Simulation summary

1. GaPb3 (P6_3/mmc), under biaxial strain of +1% in the (0001) plane: SCAN average volume per atom 28.6 Å³/atom
2. TlTeO2F (Cm): r2SCAN+rVV10 average volume per atom 19.0 Å³/atom
3. TlInBr2 (Pmma): optB86b-vdW average volume per atom 32.6 Å³/atom
4. LiOsWO6 (Pbcn): r2SCAN+rVV10 average volume per atom 10.7 Å³/atom
5. lutetium orthoniobate (Cmm2): r2SCAN+rVV10 average volume per atom 12.9 Å³/atom
6. boron nitride (F-43m), under biaxial strain of -3% in the (001) plane: PBE+D3(BJ) average volume per atom 5.6 Å³/atom; vs experiment: unstrained BN (F-43m): volume = 5.91 Å³/atom (diffraction)
7. bcc elemental tantalum: PBEsol average volume per atom 17.7 Å³/atom; vs experiment: volume = 18.01 Å³/atom (diffraction)
8. MnSn(BO3)2 (R-3): PBE+U average volume per atom 10.5 Å³/atom; vs experiment: volume = 10.15 Å³/atom (diffraction)
9. hcp metallic silver, relaxed from hcp: r2SCAN average volume per atom 17.3 Å³/atom; vs experiment: volume = 17.81 Å³/atom (diffraction)
10. HfTiTcB2 (Pmc2_1): r2SCAN average volume per atom 12.0 Å³/atom
11. Ba2Hg2Zn (Immm): r2SCAN+rVV10 average volume per atom 32.2 Å³/atom
12. Ta2Be2Ge (P4/mbm): r2SCAN average volume per atom 12.9 Å³/atom
13. rock-salt sodium fluoride (Fm-3m): WC average volume per atom 12.5 Å³/atom; vs experiment: volume = 12.49 Å³/atom (341 K, diffraction)
14. potassium borofluoride (I-4): PBE average volume per atom 15.5 Å³/atom; vs experiment: KBF4 (Pnma): volume = 13.90 Å³/atom (diffraction)
15. YbIrH3 (Pm-3m): r2SCAN average volume per atom 9.8 Å³/atom
16. MgZnF4 (I4_1md): PBEsol average volume per atom 11.3 Å³/atom